Computed values

Compound  Symmetry  Case  Theory  Remark  Result  experiment
chalcopyrite silver thioaluminate  -  -  r²SCAN  -  computed minimum vertical band gap 2.518 eV  band gap = 3.13 eV (single crystal, room-temperature gap)
Hg4S3Te  P3m1  -  PET-OMAD-S (machine-learned potential)  -  c44 10.42 GPa; ν (Hill average) 0.388; speed of sound (longitudinal, polycrystalline) 2.962 km/s; transverse sound velocity vt of the polycrystalline aggregate 1.269 km/s; θD from elastic constants 141.6 K  -
Sr3InO  Pm-3m  -  GGA-PBEsol  without LO-TO splitting  top zone-centre optical mode 220 cm^-1  -
In2Mg6Ca  No. 123  -  GGA-PBEsol  -  electronic DOS in a window of about ±0.2 eV centered on the Fermi energy 0.449 states/eV per atom  -
Zr3GaC4  Pm-3m  -  r²SCAN  -  second-highest principal plasma energy divided by the highest 1; total solar absorptance of a smooth, flat surface 44 %; T_vis (daylight, 10 nm thick film) 29 %; LSPR quality factor −ε′/ε″ (λ = 532 nm) 0.00; reflectance at 532 nm 46 %; difference in %R between polarizations (λ = 532 nm) 0 points  -
trivanadium heptaoxide  No. 59  -  r2SCAN+U+rVV10  -  effective mass of holes in the a direction 3.1 mₑ  -
ZrAgAl  I4mm  -  LDA  -  average volume per atom 17 Å³/atom  -
wurtzite cadmium(II) telluride  No. 186  -  r²SCAN  -  electron effective mass m* 0.09 mₑ  CdTe (cubic, F-43m): electron mass = 0.096 m_e
Ce2OS2  No. 14  -  HSE  -  computed band gap 2.7 eV  -
Ga4CdAs4S  No. 160  Cd monovacancy  DD-RSH-CAM  further charges may be stable  trap level Et − Ev (2-/-) 0.64 eV; trap depth Ec − Et (2-/-) 0.79 eV  -
NiAs-type iron monoantimonide  -  -  r²SCAN  -  normalized volume derivative of the magnetic moment, (V/M)(dM/dV) 1.24; bulk modulus under hydrostatic loading 72.7 GPa  -
UNa2RbCl6  No. 146  -  r2SCAN+U  -  modulus of the U atomic spin moment with SO coupling 2.62 μ_B; net spin magnetic moment including spin–orbit interaction 2.90 μB per formula unit  -